Simulation summary

DFT (r2SCAN) gives the (01-12) surface of HfTi2C2 [R-3m] (ending in Ti over C) a work function φ of 2.79 eV. DFT (r2SCAN) predicts that MgPdAl2 [Cmcm] has a modulus of rigidity (G) of 40.8 GPa, a Young's modulus of elasticity of 107 GPa, a Poisson's ratio ν of 0.31, a volumetric mass density of 4.48 g cm⁻³, a bulk modulus of 95.7 GPa and an A^U of 0.48. PBEsol+DMFT at 600 K with a fixed double counting, paramagnetic predicts that trigonal Hf2Ti2VMn6Si [P-3m1] (double counting: fixed, bands: pbesol, kelvin: 600) has a PM-state E_gap (DMFT) of 0.0 eV, a ratio of the DMFT effective mass to the band mass of 1.95, a γ_DMFT per f.u. of 69.4 mJ/(mol K²), a largest long-lived local moment along one axis in paramagnetic DMFT of 0.97 μB and a largest single-axis instantaneous local moment from dynamical mean-field theory of 2.28 μB. DFT (r2SCAN) predicts that tetragonal Ac2CuO4 (actinium copper oxide) [I4/mmm] has a modulus of rigidity (G) of 58 GPa and a Young's modulus of elasticity of 151 GPa. PBEsol+DMFT predicts that Ta5NbC4 [P4/m] (at 1.5 GPa) has a maximum PM-phase persistent d-shell moment of 0.084 μB, a maximum instantaneous local moment of a d shell of 1.663 μB and a quasiparticle mass renormalization of 1.020. r2SCAN+rVV10 gives non-crystalline Si92O8 (at.%, 2.261 g/cm3) (remark: a learned potential made the glass; this method failed its lab check; its conductivities tend to be low) a kAF (T = 100 K) of 0.454 W m-1 K-1, a kAF (T = 150 K) of 0.596 W m-1 K-1, a kAF (T = 200 K) of 0.676 W m-1 K-1, a kAF (T = 250 K) of 0.723 W m-1 K-1, a kAF (T = 400 K) of 0.783 W m-1 K-1 and a kAF (T = 500 K) of 0.799 W m-1 K-1. DFT (r2SCAN) gives tetragonal Na5Sm4Si4O16F [I-4] (remark: signs depend on the cell's orientation) an electronic term of the EO tensor element r63 of 0.00 pm/V, an electronic term of the EO tensor element r41 of 0.00 pm/V, an electronic term of the EO tensor element r51 of 0.09 pm/V and an electronic term of the EO tensor element r13 of 0.10 pm/V. DFT (r2SCAN) gives tetragonal Sr2MgPt4Si3 (strontium magnesium platinum silicide) [P-4m2] a DOS(EF) of 0.54 per eV per atom. DFT (r2SCAN) predicts that monoclinic Ir-Pt-Zn compound IrPt2Zn6 [C2/m] (remark: metallic, and in good metals electrons carry most of the heat) has a B/G of 2.66, a P-wave velocity VP of 4.19 km/s, a shear wave velocity of 2.10 km/s, a mean sound velocity vm of 2.35 km/s, a TD of 290 K and a κph,min of 0.80 W m-1 K-1. r2SCAN+rVV10 gives K2HgPt(CN)6·2H2O [P21/c] an average partial charge on potassium by Bader partitioning of 0.89 e, an average partial charge on mercury by Bader partitioning of 0.86 e, an average partial charge on platinum by Bader partitioning of 0.61 e, an average partial charge on carbon by Bader partitioning of 0.88 e, an average partial charge on oxygen by Bader partitioning of -1.23 e and an average partial charge on nitrogen by Bader partitioning of -1.41 e. DFT (r2SCAN) gives TbNiGa [Pnma] a modulus of rigidity (G) of 26 GPa and a Young's modulus of elasticity of 71 GPa. DFT (r2SCAN) predicts that tetragonal Mg2ZnWN4 (magnesium zinc tungsten nitride) [I-42m] has a ⟨V_Bader⟩(Mg) of 5.2 Å^3, a ⟨V_Bader⟩(Zn) of 11.4 Å^3, a ⟨V_Bader⟩(W) of 11.9 Å^3 and a ⟨V_Bader⟩(N) of 16.8 Å^3. DFT (PBEsol) gives BaAs2 [C2/c] a volumetric mass density of 5.779 g cm⁻³, an average distance from each atom to its closest neighbor of 2.848 Å, a lattice parameter a of 7.870 Å, a length of lattice vector b of 4.554 Å, a lattice parameter c of 9.209 Å and a lattice parameter β (conventional cell) of 90.05 deg. DFT (r2SCAN) predicts that ZrCoGa2 [I4mm] has a net magnetization of 0.00 Bohr magnetons per atom. DFT (r2SCAN) gives hexagonal Fe4ZnGaC2 (iron zinc gallium carbide) [P-6m2] an interband ε2 at 0.5 eV of 11, an interband ε2 at 0.75 eV of 31, an interband ε2 at 1 eV of 28, an interband ε2 at 1.25 eV of 25, an interband ε2 at 1.5 eV of 27 and an interband ε2 at 2 eV of 25. DFT (r2SCAN) gives ScInAl [P-6m2] an average interband dielectric loss factor ε″ over the 800–2500 nm band of 33. DFT (r2SCAN) gives tetragonal Y5Si2Sb [I4/mcm] a silicon electric field gradient (Vzz) of 1.89 ×10²¹ V/m², an electric field gradient asymmetry η at the silicon nucleus of 0.71, an antimony electric field gradient (Vzz) of 2.68 ×10²¹ V/m², an electric field gradient asymmetry η at the antimony nucleus of 0.00, an unsigned quadrupole coupling constant (QCC) of Sb of 35.2 MHz and a highest-frequency Sb NQR line of 10.6 MHz. r2SCAN+rVV10 gives tetragonal La4SiBi2 [I-42d] a site-resolved magnetic moment (La) of 0.14 μB and a site-resolved magnetic moment (Si) of -0.03 μB. r2SCAN + SOC predicts that TaVRuAl [F-43m] has a mL(Ta) with spins along the a direction of 0.019 μB, a mL(V) with spins along the a direction of -0.050 μB and a mL(Ru) with spins along the a direction of 0.004 μB. hybrid DFT (HSE06) gives wurtz-stannite MgCu2SiSe4 (uniaxial strain ε = +0.5% along [010]) a lattice parameter a of 7.962 Å, a length of lattice vector b of 6.865 Å, a lattice parameter c of 6.530 Å, a volumetric mass density of 4.609 g cm⁻³, an average distance from each atom to its closest neighbor of 2.357 Å and a shortest center-to-vertex distance in the Se coordination polyhedron of 2.284 Å. When MgCu2SiSe4 (Pmn21) is measured, a = 7.953, b = 6.797, c = 6.507 Å (293 K, diffraction, on the paper's own axes). When unstrained MgCu2SiSe4 (orthorhombic, Pmn21) is measured, the density is 4.676 g/cm³ (single crystal, calculated from X-ray cell). DFT (r2SCAN) predicts that tetragonal Hf-Al-Sn compound Hf4AlSn [I422] has a plasma frequency ωp of 3.32 eV, a Fermi velocity vF (rms) of 3.93 ×10⁵ m/s, a ρ·λ of 18.5 ×10⁻¹⁶ Ω m², a minimum plasma frequency of 2.77 eV, a ħω_p (max) of 4.22 eV and a ρ × λ (best axis) of 11.5 ×10⁻¹⁶ Ω m². r2SCAN shifted to the HSE06 gap gives Sc2SnS4 [Cmcm] a refractive index n (λ → ∞) of 2.91, a clamped-ion dielectric permittivity ε(∞) of 8.46, a refractive index at a wavelength of 589 nm of 3.26, a static electronic birefringence of 0.120, a Δn(589 nm) of 0.165 and an energy at which direct absorption first reaches 1 per micrometre of 1.91 eV. r2SCAN+rVV10 predicts that rhombohedral Cs2LiErBr6 (cesium lithium erbium bromide) [R-3m] has a shortest Li–Br distance of 2.69 Å, a shortest Er–Br distance of 2.73 Å and a shortest Cs–Br distance of 3.84 Å. r2SCAN+U predicts that trigonal SrZnMnF6 (strontium zinc manganese fluoride) [P312] (absolute temperature 300 K) has a lattice thermal conductivity along the a axis of 2.9 W m-1 K-1, a κph ∥ b of 2.9 W m-1 K-1 and a lattice thermal conductivity κl in the c direction of 2.5 W m-1 K-1. hybrid DFT (HSE06) predicts that triclinic CaFeP2O7 [P-1] has a calculated direct band gap of 4.20 eV. r2SCAN+rVV10 with HSE06 band edges gives a selenium antisite on the cadmium site (Se_Cd) in orthorhombic Cd2ZnSe3 (cadmium zinc selenide) [Imm2] a 0–0 transition energy for electron capture starting from charge state +1 of 1.26 eV, a Franck-Condon shift dFC for capture of an electron by a center of charge +1 of 0.47 eV, a ⟨ħω⟩ (e⁻ capture, initial q = +1) of 19 meV, a lower bound on the electron–phonon coupling strength (Huang–Rhys S) for electron capture at defect charge +1 of 24.9, a classical activation energy for non-radiative electron capture by a centre of charge +1 of 0.34 eV and a vertical emission energy for radiative electron capture by the +1 state of 0.79 eV. DFT (r2SCAN) gives orthorhombic Ni-Ru-Al compound Ni5RuAl6 [Cmmm] a ΔEf of -0.69 eV/atom. DFT-LDA gives trigonal CdHgS2 (cadmium mercury sulfide) [P3m1] ((0001)-plane biaxial strain: +1.2%) an E_strain of 1.995 meV/atom and a mean in-plane stress σ∥ (positive = tensile) of 1.205 GPa. DFT (r2SCAN) predicts that cubic Zr-Co-Ni compound Zr3Co5Ni16 [P-43m] has a maximum on-site magnetic moment of 2.19 μB, a spontaneous magnetization of 0.60 T, a magnitude of the spin polarization at the Fermi level of 66 % and a magnetic energy difference ΔE = E_other − EFM (lowest-energy other order) of 42 meV per magnetic atom. HSE06 + SOC gives GaAs1−xSbx (x = 0.5)/InxAl1−xAs (x = 0.4375) on a (110) InP substrate a conduction band lineup (In0.4375Al0.5625As measured from GaAs0.5Sb0.5) of 0.085 eV, a valence band lineup (GaAs0.5Sb0.5 measured from In0.4375Al0.5625As) of 0.686 eV, a calculated energy gap of GaAs0.5Sb0.5 of 0.726 eV and a calculated energy gap of In0.4375Al0.5625As of 1.497 eV. r2SCAN with hybrid band edges predicts that Si with an a-Ta0.9Sr0.1O2.35 overlayer (remark: a learned potential made the glass; this method failed its lab check) has a conduction band lineup (Ta0.9Sr0.1O2.35 measured from Si) of 0.849 eV and a valence band lineup (Si measured from Ta0.9Sr0.1O2.35) of 3.768 eV. DFT (r2SCAN) gives YZrN [P-6m2] a ΔEf of -1.19 eV/atom.